Q: What does DFT (PBEsol) give for magnesium oxide in P3m1 (cell parameters taken from ZnO)?
A: The lowest q = 0 optical phonon frequency ν_opt (minus sign if imaginary) is 79.87 cm-1.

Task: estimate the r2SCAN meta-GGA result for As2SSe2 in Immm.
Answer: ΔE_f 0.0 eV/atom

Task: estimate the r2SCAN meta-GGA result for the (001) surface of Ba6Pb10Zr5O16S10 in I4/mmm.
Answer: E_surf 0.2 J m-2

Task: estimate the r2SCAN meta-GGA result for BaCa2YPd in P4/mmm.
Answer: average QTAIM charge of Ba 0.60 e, average QTAIM charge of Ca 1.18 e, average QTAIM charge of Y 0.25 e and average QTAIM charge of Pd -3.21 e

Task: estimate the r2SCAN with HSE06's shift result for amorphous Zr54La25Si21 oxide (remark: a learned potential made the glass).
Answer: calculated optical band gap E_g from the Tauc plot 5.304 eV and real part of the refractive index at 633 nm 2.025

Q: What does PET-OMat-S (machine-learned potential) give for copper replacing iron (next to 3 Fe and 5 Si) in Fe11Si5 in Pm-3m (1-in-22 replacement)?
A: The substitution energy is 1.0 eV.

Task: estimate the r2SCAN+rVV10 with HSE06 band edges result for F on Cl's site in C21H14BrClN2 in P-1 (in equilibrium with the phases into which the crystal would decompose).
Answer: formation energy (E_F = E_g/2) -0.07 eV

Q: What does r2SCAN0 give for silver aluminum sulfide in P4_2/m (cell parameters taken from AgAlSe2)?
A: The calculated minimum vertical band gap is 5.027 eV.
As measured, AgAlS2 (I-42d) has a band gap of 3.19 eV (the energy of the direct band-edge exciton, at 300 K, by thermoreflectance spectroscopy, on a single crystal).

Task: estimate the r2SCAN+rVV10 with HSE06 band edges result for R-3m KLaO2(10-14) on Ima2 Ca2Al2O5(110).
Answer: valence band lineup (KLaO2 measured from Ca2Al2O5) 0.211 eV and conduction band lineup (KLaO2 measured from Ca2Al2O5) 0.0520 eV

Task: estimate the r2SCAN meta-GGA result for kesterite CZTSe (evaluated at temperature T = 300 K).
Answer: κ_L 7.2 W/(m·K), phonon thermal conductivity of the isotopically pure crystal 7.2 W/(m·K), lattice thermal conductivity at a grain size of 100 nm 2.8 W/(m·K), lattice thermal diffusivity (D_lat) 4.2 mm²/s, C_V per unit volume 1.71 MJ/(m³ K) and mode-heat-capacity-weighted average anharmonic linewidth as a percentage of frequency 2.6
Experiment gives Cu2ZnSnSe4 (I-4) a thermal conductivity of 3.2 W/(m K).

Q: What does r2SCAN meta-GGA give for Al3Pt2MgLa2 in Cm?
A: The 5d-projected electron count per La site in the occupied bands is 2.2, the lanthanum 5d band centre (filled states only, Fermi level at zero) is -2.14 eV, the 4f-projected electron count per La site in the occupied bands is 0.2, the lanthanum 4f band centre (filled states only, Fermi level at zero) is -1.76 eV, the 5d-projected electron count per Pt site in the occupied bands is 9.0 and the platinum 5d band centre (filled states only, Fermi level at zero) is -3.90 eV.

Task: estimate the r2SCAN+U result for PuSr2LiO6 in P2_1/c.
Answer: volume 14 Å³ per atom

Task: estimate the r2SCAN meta-GGA result for Ta6Si5 in Ibam.
Answer: Fermi-level DOS projected onto Ta 5d orbitals (per eV per Ta atom) 0.66 and Fermi-level DOS projected onto Si 3p orbitals (per eV per Si atom) 0.099

Task: estimate the r2SCAN+rVV10 with HSE06 band edges result for Ca2N/1L-WSSe (S side down) (remark: this method failed a lab check: a barrier's change between two contacts, against spectra).
Answer: Schottky barrier to the conduction band 0.51 eV and Schottky barrier to the valence band 1.42 eV

Q: What does r2SCAN meta-GGA give for Zn8Ru3Y3 in Immm?
A: The elastic shear modulus is 45.9 GPa, the elastic modulus is 120 GPa, the ν is 0.30, the density is 7.55 g/cm^3, the bulk modulus is 102 GPa and the universal anisotropy index A^U is 0.20.

Task: estimate the MS2 result for CuPt-ordered Ga0.5Al0.5As.
Answer: volume 23 Å³ per atom

Task: estimate the r2SCAN+U+rVV10 result for RbMnBr3 in P63cm.
Answer: volume dependence of the magnetic moment, ∂ln m/∂ln V 0.06 and bulk modulus 19.1 GPa

Q: What does r2SCAN+rVV10 give for cubic YB12(111) grown on hexagonal SrIn2P2(0001)?
A: The shortest film–substrate distance is 2.28 Å.

Task: estimate the r2SCAN meta-GGA result for the (010) Sn7La3 surface in Cmmm (Sn-terminated, with La beneath).
Answer: mean of the two principal surface stresses (tension positive) -2.0 N/m

Q: What does r2SCAN + SOC give for positive charge carriers (holes) in SnAg2Te3 in Cmc2_1 (remark: The undoped crystal's own electrons and holes change the coefficient by 10 μV/K or more up to 10¹⁸ per cm³ at 300 K, up to 10¹⁹ at 600 K and up to 10²⁰ at 900 K, and the second set's often at heavier doping and lower temperature too. Those values, of which some even have their sign reversed, hang on the gap, and on giving electrons and holes the same relaxation time. r2SCAN usually makes a gap too narrow. HSE06 gives these bands a gap of 0.38 eV)?
A: The Seebeck coefficient at 900 K and a carrier concentration of 1e+18 cm⁻³ is -41 μV/K, the Seebeck coefficient at 900 K and a carrier concentration of 1e+19 cm⁻³ is 5 μV/K, the Seebeck coefficient at 900 K and a carrier concentration of 1e+20 cm⁻³ is 189 μV/K and the Seebeck coefficient at 900 K and a carrier concentration of 1e+21 cm⁻³ is 95 μV/K.

Task: estimate the r2SCAN+rVV10 result for Ac2PbBr2 in R-3m.
Answer: absolute value of the nuclear quadrupole coupling constant of bromine 32.1 MHz and highest nuclear quadrupole resonance frequency of bromine 16.0 MHz

Task: estimate the r2SCAN meta-GGA result for W2V6Nb in P-1.
Answer: Fermi-level DOS projected onto Nb 4d orbitals (per eV per Nb atom) 0.61, Fermi-level DOS projected onto V 3d orbitals (per eV per V atom) 1.09 and Fermi-level DOS projected onto W 5d orbitals (per eV per W atom) 0.49

Q: What does r2SCAN meta-GGA give for Sc2SiSb in Cmcm?
A: The ε_2^inter(3 eV) is 13 and the ε_2^inter(5 eV) is 9.2.

Task: estimate the r2SCAN meta-GGA result for the (112) surface of LaPm2Si4 in Immm.
Answer: E_vac − E_F 3.5 eV

Q: What does r2SCAN meta-GGA give for Al4Ti3C6 in R-3m?
A: The average imaginary part of the interband relative permittivity (800–2500 nm) is 15.

Task: estimate the r2SCAN meta-GGA result for double perovskite RuGdBa2O6.
Answer: energy above hull (E_hull) 0.0 meV per atom, cohesive energy 5.85 eV/atom and density 7.04 g/cm^3

Q: What does r2SCAN with HSE06 band edges give for nitrogen replacing oxygen in corundum (alumina) (remark: further charges may be stable)?
A: The trap level E_t − E_v (0/−) is 3.16 eV and the trap depth E_c − E_t (0/−) is 4.94 eV.

Task: estimate the r2SCAN+rVV10 result for tetragonal TaAs(001) grown on sillenite Bi12GeO20(100).
Answer: shortest film–substrate distance 1.80 Å

Task: estimate the HSE06 hybrid DFT result for a neutral tin vacancy (site 2 of 3) in SnInNi2 in Pmm2 (simulation box of 24 atoms).
Answer: mean density of states in a window of roughly ±0.4 eV centred on E_F 0.386 states/eV per atom

Q: What does r2SCAN meta-GGA give for LiKSi2O5 in P2_1 (evaluated at temperature T = 300 K)?
A: The median free path of the heat carriers is 3.5 nm, the median v_g of heat-carrying phonons is 2.5 km s⁻¹ and the median phonon scattering time for heat-carrying modes is 1.6 ps.

Task: estimate the PBE+D3 result for rock salt silver bromide in Fm-3m.
Answer: ΔE_f -0.3 eV/atom
Experimentally, it has a formation enthalpy of -23.78 kcal/mol, or -0.5156 eV/atom (298.15 K).

Q: What does r2SCAN+rVV10 give for C8H15NO6 in P2_1?
A: The average QTAIM atomic volume of C is 6.4 Å3, the average QTAIM atomic volume of H is 5.0 Å3, the average QTAIM atomic volume of O is 15.2 Å3 and the average QTAIM atomic volume of N is 13.2 Å3.